First-principles data

formula  space group  system  theory  remark  result  lab value
Fe2O(PO4)  C2/c, no. 15  T = 300 K  r2SCAN+U  -  lattice thermal conductivity 4.2 W/(m K); isotopically pure lattice thermal conductivity 4.2 W/(m K); lattice thermal conductivity in 100 nm grains 3.6 W/(m K); lattice thermal diffusivity 1.6 mm²/s; isochoric heat capacity 2.59 MJ/(m³ K); heat capacity weighted anharmonic linewidth percent of frequency 3.0  -
ordered SrSe0.8S0.2  I4/mmm, no. 139  T = 300 K  r2SCAN+rVV10  -  lattice thermal conductivity 10 W/(m K); isotopically pure lattice thermal conductivity 11 W/(m K); lattice thermal conductivity in 100 nm grains 6.4 W/(m K); lattice thermal diffusivity 7.6 mm²/s; isochoric heat capacity 1.34 MJ/(m³ K); heat capacity weighted anharmonic linewidth percent of frequency 0.91  -
W2N  P63/mmc  at 600 K  DFT (r2SCAN)  metallic, and in good metals electrons carry most of the heat; by r2SCAN, their part is 33 W/(m K) at 300 K; the lattice part leaves out scattering by electrons, so may be too high  lattice thermal conductivity (a) 74 W/(m K); lattice thermal conductivity (b) 74 W/(m K); lattice thermal conductivity (c) 22 W/(m K)  -
β-copper(II) orthovanadate  -  T = 300 K  DFT (r2SCAN)  -  lattice thermal conductivity (a) 7.1 W/(m K); lattice thermal conductivity (b) 7.5 W/(m K); lattice thermal conductivity (c) 4.2 W/(m K)  -
Ba3Zr2S7  P4_2/mnm, no. 136  T = 300 K  r2SCAN+rVV10  -  lattice thermal conductivity 1.0 W/(m K); isotopically pure lattice thermal conductivity 1.1 W/(m K); lattice thermal conductivity in 100 nm grains 1.0 W/(m K); lattice thermal diffusivity 0.72 mm²/s; isochoric heat capacity 1.45 MJ/(m³ K); heat capacity weighted anharmonic linewidth percent of frequency 6.5  thermal conductivity = 0.45 W/(m K) (along c, 295 K, time-domain thermoreflectance)
SnSi2As4  P-42m, no. 111  T = 300 K  DFT (r2SCAN)  -  lattice thermal conductivity 12 W/(m K); isotopically pure lattice thermal conductivity 13 W/(m K); lattice thermal conductivity in 100 nm grains 6.5 W/(m K); lattice thermal diffusivity 7.8 mm²/s; isochoric heat capacity 1.58 MJ/(m³ K); heat capacity weighted anharmonic linewidth percent of frequency 0.56  -
Ba7Cl2F12  P-6, no. 174  T = 300 K  DFT (r2SCAN)  -  lattice thermal conductivity 1.1 W/(m K); isotopically pure lattice thermal conductivity 1.1 W/(m K); lattice thermal conductivity in 100 nm grains 0.94 W/(m K); lattice thermal diffusivity 0.55 mm²/s; isochoric heat capacity 1.99 MJ/(m³ K); heat capacity weighted anharmonic linewidth percent of frequency 5.2  -
MgZnNI  Pnma, no. 62  T = 600 K  DFT (r2SCAN)  -  lattice thermal conductivity (a) 1.6 W/(m K); lattice thermal conductivity (b) 1.6 W/(m K); lattice thermal conductivity (c) 1.1 W/(m K)  -
AuCrSe4  P2/m, no. 10  T = 300 K  DFT (r2SCAN)  -  lattice thermal conductivity (a) 5.2 W/(m K); lattice thermal conductivity (b) 23 W/(m K); lattice thermal conductivity (c) 6.8 W/(m K)  -
SrSe2  I4/mcm, no. 140  T = 300 K  r2SCAN+rVV10  -  lattice thermal conductivity (a) 3.5 W/(m K); lattice thermal conductivity (b) 3.5 W/(m K); lattice thermal conductivity (c) 2.9 W/(m K)  -
BiInTe  Pnma, no. 62  T = 300 K  r2SCAN+rVV10  -  lattice thermal conductivity (a) 1.9 W/(m K); lattice thermal conductivity (b) 4.2 W/(m K); lattice thermal conductivity (c) 1.1 W/(m K)  -
GaAlN2  Pmc21  at 600 K  DFT (r2SCAN)  -  lattice thermal conductivity (a) 62 W/(m K); lattice thermal conductivity (b) 48 W/(m K); lattice thermal conductivity (c) 48 W/(m K)  -